BLYP run on AlB2N2P (P3m1) finished: electron effective mass m* = 0.43 m0
DFT-r2SCAN run on double perovskite La2MgZrO6 finished: optical dielectric constant calculated with r2SCAN = 4.46
DFT (LDA) run on SrScGeH (P-6m2) finished: shear modulus (VRH average) = 32.49 GPa, isotropic Young's modulus in the Voigt–Reuss–Hill (VRH) scheme = 82.36 GPa, Poisson's ratio ν_H in the Hill approximation = 0.267, longitudinal acoustic velocity (polycrystalline average) = 4.830 km/s, transverse elastic wave velocity in the polycrystal = 2.722 km/s, Θ_D (elastic) = 334.8 K
PET-OMat-S (machine-learned potential) run on VCd3 (No. 139) (remark: doubtful: it relaxed to a cell whose proportions differ from the given one's by over 8%) finished: c44 = 31.02 GPa, Poisson's ratio ν_H in the Hill approximation = 0.373, longitudinal acoustic velocity (polycrystalline average) = 3.222 km/s, transverse elastic wave velocity in the polycrystal = 1.448 km/s, Θ_D (elastic) = 178.3 K
DFT-r2SCAN run on BaMgF4 (Cmc21) finished: calculated density = 4.54 g/cm^3, ΔE vs. competing phases = 4 meV per atom, cohesive energy = 5.23 eV/atom [observed: density = 4.5 g/cm³]
DFT-PBEsol run on ErNbO4 (No. 119), +2% biaxial strain in the (001) plane finished: relative change in the (001) interplanar spacing = -2.370 %
r2SCAN+U run on CsCoF3 (No. 194) finished: calculated density = 4.57 g/cm^3, ΔE vs. competing phases = 17 meV per atom
HSE06@PBE run on WMoSe4 (No. 51), +1% biaxial strain in the (001) plane, other dimensions held finished: calculated energy gap = 1.26 eV [observed: Mo0.5W0.5Se2 (monolayer, P63/mmc): optical gap = 1.65 eV (monolayer, 12 K, photoluminescence)]
VASP (PBEsol with hybrid band edges) run on magnesium-doped GaN containing 25 mol% AlN, with a dopant concentration of 10^16 cm⁻³, after growth in 10^0 bar of hydrogen at 1050 °C and anion share 1 followed by annealing at 950 °C (remark: hydrogen from H2 or its compound with the anion, whichever gives it the lower chemical potential) finished: acceptor level measured from the valence-band edge = 0.702 eV
DFT-r2SCAN run on NaNCO (No. 160), -1.2% biaxial strain in the (0001) plane finished: E_strained − E_unstrained = 0.792 meV per atom, direction-averaged in-plane stress σ_ip (positive for tension) = -0.569 GPa
DFT-r2SCAN run on CaRuBH (No. 129) finished: calculated density = 4.31 g/cm^3, ΔE vs. competing phases = 7 meV per atom, cohesive energy = 4.74 eV/atom, density of states at the Fermi level = 0.26 per eV per atom
DFT-r2SCAN run on VWRe2B4 (No. 25) finished: calculated density = 13.74 g/cm^3, cohesive energy = 6.97 eV/atom, density of states at the Fermi level = 0.36 per eV per atom